DFT results

At the r2SCAN meta-GGA level, Ag3Au6Ga (P21/m) shows a principal component of the electric field gradient at the gallium site of -4.59 ×10²¹ V/m², a gallium electric field gradient (EFG) asymmetry parameter of 0.54, an abs(C<sub>Q</sub>) for Ga of 19.0 MHz and a position of the highest-frequency peak in the gallium NQR spectrum of 9.93 MHz.

According to r2SCAN+rVV10, C<sub>16</sub>H<sub>4</sub>AgCl<sub>4</sub>N<sub>8</sub> (I4<sub>1</sub>/a) has a principal component of the electric field gradient at the chlorine site of 36.8 ×10²¹ V/m², a chlorine electric field gradient (EFG) asymmetry parameter of 0.22, an abs(C<sub>Q</sub>) for Cl of 72.7 MHz and a position of the highest-frequency peak in the chlorine NQR spectrum of 36.6 MHz.

According to isotropic Eliashberg theory in r2SCAN, Zr3InN (Cmcm) has a r2SCAN-based isotropic Migdal–Eliashberg critical temperature corrected for spin-orbit interaction where applicable of 0.0 K.

At the r2SCAN+U and HSE06 level, Mn<sub>6</sub>OF<sub>11</sub> (Cm) shows a maximum longitudinal piezoelectric coefficient e<sub>33</sub>* of 0.47 C/m², a maximum longitudinal piezoelectric coefficient d<sub>33</sub>* of 4.3 pC/N, a highest shear-mode piezoelectric charge coefficient of 6.5 pC/N, a magnitude of d<sub>h</sub> of 1.6 pC/N, a max. longitudinal piezo voltage constant g of 56.9 mV m/N and a largest electromechanical coupling k_t² of 1.9 %.

According to r2SCAN + spin-orbit coupling, CoLaCa<sub>2</sub>Sr (P4/mmm) has a local orbital moment on Co for spin quantisation along the c axis of 0.060 μB and an orbital contribution to the Co magnetic moment with spins oriented along the a axis of 0.040 μB.

At the r2SCAN meta-GGA level, NiTi<sub>3</sub>Si<sub>3</sub> (C2/m) shows an average volume per atom of 14.1 Å³ per atom.

According to r2SCAN with HSE06 band edges, an oxygen vacancy defect (VO) in Al<sub>4</sub>CaO<sub>7</sub> (C2/c) (crystallographic site 4e at (0, 0.47, 0.25), synthesis conditions most favoring the defect) (remark: further charges may be stable) has a formation energy in the +2 charge state with the Fermi level at the valence band maximum of -5.54 eV, a formation energy in the +1 charge state with the Fermi level at the valence band maximum of -1.87 eV and a formation energy in the 0 charge state with the Fermi level at the valence band maximum of 1.06 eV.

At the r2SCAN with HSE06 band edges level, N on S's site in Mg3SeS2 (Immm) (remark: further charges may be stable) shows an ε(0/-1) − E<sub>v</sub> of 0.40 eV and an E<sub>c</sub> − ε(0/-1) of 2.82 eV.

At the revTPSS level, Zn3P2S8 (P-4n2) shows a theoretical minimum vertical gap between the valence and conduction bands of 2.52 eV. Experiment gives it a band gap of 3.12 eV (optical).

According to r2SCAN meta-GGA, Ti4NSe5 (C2/m) has a N(E<sub>F</sub>) of 0.48 per eV per atom.

At the r2SCAN+U level, MgFeVMo3O14 (P21) shows a principal component of the electric field gradient at the vanadium site of 3.98 ×10²¹ V/m², a vanadium electric field gradient (EFG) asymmetry parameter of 0.29, an abs(C<sub>Q</sub>) for V of 5.01 MHz and a position of the highest-frequency peak in the vanadium NQR spectrum of 1.06 MHz.

At the r2SCAN meta-GGA level, Ga<sub>2</sub>InLiF<sub>8</sub> (P-3) shows a formation energy relative to the convex hull of 122 meV atom⁻¹, a cohesive energy E<sub>c</sub> of 4.06 eV/atom and a crystallographic density D<sub>x</sub> of 3.89 g/cc.